Calculated properties

CdZrF6 (cadmium hexafluorozirconate) [Fm-3m] | r2SCAN meta-GGA | C11: 172 GPa | C12: 26.1 GPa | C44: 8.3 GPa
rock-salt SrO [Fm-3m], +2.4% biaxial strain in the (110) plane | r2SCAN meta-GGA (remark: without LO-TO splitting) | highest phonon wavenumber at q = 0 (without LO–TO splitting): 211 1/cm; vs measured: unstrained SrO (Fm-3m): highest zone-centre phonon = 224 cm⁻¹
HfVSb [I4/mmm] | r2SCAN meta-GGA | net spin moment: 0.00 μ_B/atom
Cr8P5 [Amm2] | r2SCAN meta-GGA | average volume per atom: 13.6 Å3/atom
Ba5TeSe4 [Immm] | HSE06 hybrid DFT | calculated smallest valence-to-conduction band separation at the same k-point: 2.64 eV | calculated band gap with SOC: 2.36 eV | calculated smallest same-k valence-to-conduction gap with SOC: 2.47 eV
CuAu-ordered InAlAs2 [P-4m2], interstitial Al | r²SCAN+rVV10 with HSE06 band edges (remark: further charges may be stable) | number of unpaired electrons in the +3 charge state: 0.00 | number of unpaired electrons in the +2 charge state: 1 | number of unpaired electrons in the +1 charge state: 0.00
HfTa2Ti3N6 [P-6m2] | DFT (PBEsol) | E_f: -1.64 eV per atom
F-43m ZnSe(110)/I4/mmm Ba2ZnN2(101) heterojunction, fit 3 | r²SCAN+rVV10 with HSE06 band edges | valence band discontinuity ΔE_v (positive if higher in ZnSe): -2.17 eV | conduction band discontinuity ΔE_c (positive if higher in ZnSe): -1.02 eV
CaIn2F8 [C2/m], electrons in the conduction band | r²SCAN + SOC | thermopower S with 1e+18 carriers/cm³ at 300 K: -424 μV K⁻¹ | thermopower S with 1e+19 carriers/cm³ at 300 K: -232 μV K⁻¹ | thermopower S with 1e+20 carriers/cm³ at 300 K: -79 μV K⁻¹
scheelite-type yttrium vanadate, electrons in the conduction band | HSE06 + SOC | thermopower S with 1e+18 carriers/cm³ at 300 K: -726 μV K⁻¹ | thermopower S with 1e+19 carriers/cm³ at 300 K: -528 μV K⁻¹ | thermopower S with 1e+20 carriers/cm³ at 300 K: -332 μV K⁻¹ | thermopower S with 1e+21 carriers/cm³ at 300 K: -158 μV K⁻¹
Co4B6O13 [I-43m] | r²SCAN+U | bulk-to-shear modulus ratio: 2.10 | longitudinal elastic wave velocity (v_l): 8.95 km/s | transverse sound velocity: 4.83 km/s | average sound velocity: 5.39 km/s | Debye temperature (Θ_D): 768 K | theoretical minimum κ_L: 2.4 W m⁻¹ K⁻¹
Zr5BiAs2 [I4/mcm] | r2SCAN meta-GGA | absolute value of eQV_zz/h at the arsenic nucleus: 37.7 MHz | highest ν_NQR(As): 19.6 MHz
CaPt3Sn2 [P6/mmm] | r2SCAN meta-GGA | E_f: -0.64 eV per atom
MgAg2Zn3 [C2/m] | r2SCAN meta-GGA | imaginary part of the interband dielectric function at 0.5 eV: 61 | imaginary part of the interband dielectric function at 0.75 eV: 49 | imaginary part of the interband dielectric function at 1 eV: 33 | imaginary part of the interband dielectric function at 1.25 eV: 29 | imaginary part of the interband dielectric function at 1.5 eV: 24 | imaginary part of the interband dielectric function at 2 eV: 18
TiNbMn4 [R3m] | r2SCAN meta-GGA | imaginary part of the interband dielectric function at 3 eV: 20 | imaginary part of the interband dielectric function at 5 eV: 9.6
NiRuIr6 [P4/mmm] | r2SCAN meta-GGA | maximum integrated spin magnetization within an atomic sphere: 0.66 μ_B